Ag (Fm-3m, 1200 K): Enthalpy of mixing of the fcc Ag-Pd solid solution with 80 at.% Pd at 1200 K, per mole of alloy atoms, from pure solid Ag and Pd (negative is exothermic) | experimental | value -590 cal/g-atom